First-principles data

Ba5GeSi2 in #140
functional: r2SCAN
400–700 nm absorption cross section per volume of a sphere in water in the small-particle limit: 19 μm²/μm³
700–1350 nm absorption cross section per volume of a sphere in water in the small-particle limit: 5.1 μm²/μm³

NaAgIn2Te4 in #121
functional: PET-OMat-S+D3(BJ) (machine-learned potential)
V/N: 35 Å³ per atom

K7Ta(SO4)6 in #148
functional: r2SCAN
peak center of the strongest Raman line: 1111 cm⁻¹
percent area of the most intense Raman band: 34
Raman scattering efficiency of the most intense mode: 92 ×10⁻⁹ per cm per sr
Raman scattering efficiency integrated over the whole spectrum: 270 ×10⁻⁹ per cm per sr
average ion-clamped dielectric constant: 2.33

B2 YAu in #221
functional: revPBE
V/N: 24 Å³ per atom
lab value: volume 22.54 Å³/atom (diffraction)

NbRhIrZn in #119
functional: r2SCAN
mean Nb Bader volume: 12.1 Å3
mean Rh Bader volume: 16.4 Å3
mean Ir Bader volume: 19.3 Å3
mean Zn Bader volume: 11.0 Å3

(Al2O3)0.325(ZnO)0.53(SiO2)0.146 glass
functional: r2SCAN+rVV10
remark: a learned potential made the glass
density: 3.807 g/cm3
Young's modulus: 107.585 GPa
average cation CN: 4.220
average distance between bonded atoms: 1.850 angstrom
formation energy relative to the pure elements: -2.612 eV atom⁻¹

ordered PuSe0.25S0.75 in #221
functional: PBEsol
net magnetic moment μ: 2.8 Bohr magnetons per atom

CrNiIr2 in #139
functional: r2SCAN
unsigned quadrupole coupling constant (QCC) of Ni: 11.6 MHz
position of the highest-frequency peak in the nickel NQR spectrum: 5.79 MHz

CsRbAlInO4 in P2/m
functional: r2SCAN
min. optical phonon freq. at Γ (imag. as negative): -94.35 cm⁻¹
orientationally averaged electronic relative permittivity εr,∞: 3.787
direction-averaged n(0): 1.946

Sb3AsS6 in #11
functional: r2SCAN+rVV10
elastic tensor component C44: 2.3 GPa
elastic tensor component C55: 10.7 GPa
elastic tensor component C66: 21.7 GPa
elastic tensor component C15: 8.0 GPa
elastic tensor component C25: 6.4 GPa
elastic tensor component C35: 0.4 GPa

La4Ni5Cu2 in #10
functional: r2SCAN
bare plasma frequency ωpl: 2.72 eV
rms Fermi velocity ⟨v_F²⟩^(1/2): 3.49 ×10⁵ m/s
resistivity–mean free path product (ρλ): 25.1 ×10⁻¹⁶ Ω m²
minimum plasma energy ħω_p: 2.38 eV
largest intraband plasma frequency: 2.91 eV
ρλ product along the best axis: 20.2 ×10⁻¹⁶ Ω m²

Sm5Ir2 in C2/c, (110) surface, ending in Sm over Ir
functional: r2SCAN
out-of-plane displacement of outer samarium atoms (positive away from the slab centre): -0.33 angstrom

Rb2ScPuS4 in #10
functional: r2SCAN+rVV10
effective electron mass in the b direction: 5.6 m0
conduction-band effective mass along a: 9.4 m0

Mg3Ir2Cu in #65
functional: r2SCAN
elastic tensor component C44: 98.5 GPa
elastic tensor component C55: 97.4 GPa
elastic tensor component C66: 32.8 GPa

CsBeBr3 in #160
functional: r2SCAN
cell length a: 7.544 angstrom
c: 10.79 angstrom

Li4(O2)3 in #9
functional: r2SCAN
d(log moment)/d(log volume): 0.03
bulk modulus: 52.9 GPa